Computed values

Li3Sb (trilithium antimonide) [#225], uniaxial strain ε = -1% along [111] | LDA | volume: 16.2 Å³/atom [experimental value: unstrained Li3Sb (Fm-3m): volume 17.75 Å³/atom (diffraction)]
ferroelectric lithium metatantalate [#161] | PBE | volume: 10.9 Å³/atom [experimental value: volume 10.56 Å³/atom (diffraction)]